With DFT-HSE06, we obtain for TiPdCu2 [Pmmn] (remark: doubtful: it includes the strain energy of another functional's geometry) an energy of formation of -0.33 eV per atom.
Calculations on LaScGe [P4/nmm] with DFT-r2SCAN yield an energy of formation of -0.82 eV per atom.
With DFT-r2SCAN, we obtain for RbPuV2O8 [C2/m] an energy of formation of -2.67 eV per atom.
With DFT-r2SCAN, we obtain for a substitutionally disordered alloy of Cu2Hg0.5Fe0.5GeS4 [I-42m] an energy of formation of -0.42 eV per atom.
With DFT-r2SCAN, we obtain for SrTiV2O8 [C2/m] an energy of formation of -2.96 eV per atom.
With LAK, we obtain for B5P2AsSb2 [P1] (P1 order with 44% unlike pairs) (remark: doubtful: it includes the strain energy of another functional's geometry) an energy of formation of 0.02 eV per atom.
With DFT-r2SCAN, we obtain for Y3Pd7Si9 [C2] an energy of formation of -0.72 eV per atom.
Calculations on Mg6SnAl [P4/mmm] with DFT-r2SCAN yield an energy of formation of -0.06 eV per atom.
With AM05, we obtain for TiRuIrPt [Pmmm] an energy of formation of -0.64 eV per atom.
Calculations on HgSnSe2 [P4/mmm] with DFT-HSE06 yield an energy of formation of -0.26 eV per atom.
Calculations on FeRu2OsGeSi3 [P21] with DFT-r2SCAN yield an energy of formation of -0.37 eV per atom.
Calculations on KSe [Immm] with PET-MAD-S 1.6 (machine-learned potential) yield an energy of formation of -1.11 eV per atom.
Calculations on Bi3GaTe6 [P31m] with r²SCAN+rVV10 yield an energy of formation of -0.25 eV per atom.
With DFT-r2SCAN, we obtain for pyrochlore Hg2Ru2O7 an energy of formation of -0.86 eV per atom.
With r²SCANh, we obtain for In2SiTe [I-42d] an energy of formation of -0.20 eV per atom.
Calculations on BaRh2Ga [R-3m] with DFT-r2SCAN yield an energy of formation of -0.51 eV per atom.
Calculations on C7H7ClO4 [P-1] with r²SCAN+D3(BJ) yield an energy of formation of -0.57 eV per atom.
Calculations on Hg4STe3 [Pmm2] with MS0 (remark: doubtful: it includes the strain energy of another functional's geometry) yield an energy of formation of -0.20 eV per atom.
Calculations on rock-salt RbF [Fm-3m] with optB88-vdW yield an energy of formation of -2.89 eV per atom. In experiments on it, the formation enthalpy is -558 kJ/mol (298 K, thermochemical tables).
Calculations on EuMnTeO6 [P312] with r²SCAN+U yield an energy of formation of -2.10 eV per atom.
Calculations on ZrNiIr2 [P4/mmm] with DFT-r2SCAN yield an energy of formation of -0.66 eV per atom.
With r²SCAN0, we obtain for Mg8(TeO4)(SO4)7 [Cm] an energy of formation of -2.09 eV per atom.
Calculations on Na2ZnSiTe4 [I-4] with PET-OMat-S (machine-learned potential) yield an energy of formation of -0.51 eV per atom.
Calculations on ScZr2NiCu2In3 [Amm2] with DFT-r2SCAN yield an energy of formation of -0.41 eV per atom.
Calculations on Y3Ni2IrIn3 [P-62m] with DFT-r2SCAN yield an energy of formation of -0.59 eV per atom.
Calculations on Rh3PdIn4 [Im-3m] with r²SCAN+rVV10 yield an energy of formation of -0.53 eV per atom.
Calculations on CuPd2O5 [C2/c] with DFT-r2SCAN yield an energy of formation of -0.46 eV per atom.
With OFR2, we obtain for RuIrCu [P4/nmm] (remark: doubtful: it includes the strain energy of another functional's geometry) an energy of formation of 0.04 eV per atom.
With DFT-r2SCAN, we obtain for Co3C [Pnma] an energy of formation of 0.23 eV per atom. Measurements on it find a formation enthalpy of 4 kcal/mol (298 K).
Calculations on BaHf2F10 [C2/c] with DFT-r2SCAN yield an energy of formation of -4.13 eV per atom.
Calculations on ordered In0.5GaAl0.5O3 [P-1] with DFT-r2SCAN yield an energy of formation of -2.32 eV per atom.
With r²SCAN+rVV10, we obtain for RbLaVS4 [P-1] an energy of formation of -1.70 eV per atom.